{"formula": "InGeBiS", "sg": "P3m1, trigonal", "xc": "DFT-LDA", "volume per atom [Å³ per atom]": 27.1}
{"formula": "KN3", "sg": "P4/mmm, tetragonal", "xc": "GGA-PBEsol", "volume per atom [Å³ per atom]": 17.0, "experimental value": "KN3 (I4/mcm): volume = 16.62 Å³/atom (diffraction)"}
{"formula": "Ta2WMoP4", "sg": "Pmm2, orthorhombic", "xc": "GGA-PBEsol", "volume per atom [Å³ per atom]": 14.8}
{"formula": "Heusler Fe2GaV", "case": "-2.25% (001) biaxial strain", "xc": "HSE", "volume per atom [Å³ per atom]": 10.9}
{"formula": "Y2Pt5Ga4", "sg": "Fmmm, orthorhombic", "xc": "r²SCAN", "volume per atom [Å³ per atom]": 18.4}
{"formula": "RbLiZnS2", "sg": "F222, orthorhombic", "xc": "GGA-PBEsol", "volume per atom [Å³ per atom]": 20.9}
{"formula": "BaSrMnSbO6", "sg": "F-43m, cubic", "xc": "r²SCAN", "volume per atom [Å³ per atom]": 12.9}
{"formula": "Sr2LaTaSe6", "sg": "R-3, rhombohedral", "xc": "r2SCAN+D3(BJ)-ATM", "volume per atom [Å³ per atom]": 29.7}
{"formula": "Cu2PtF6", "sg": "C2/c, monoclinic", "xc": "r2SCAN+rVV10", "volume per atom [Å³ per atom]": 12.3}
{"formula": "Sn2Nb2O7", "sg": "P-1, triclinic", "case": "spin-unpolarized", "xc": "r2SCANh", "volume per atom [Å³ per atom]": 14.8}
{"formula": "Pd4CdSi3", "sg": "Pmn21", "xc": "r²SCAN", "volume per atom [Å³ per atom]": 15.6}
{"formula": "Hg2Te2Se3S", "sg": "Cm", "case": "-0.75% biaxial strain in the (001) plane", "xc": "PET-OMat-S+D3(BJ) (machine-learned potential)", "volume per atom [Å³ per atom]": 25.9}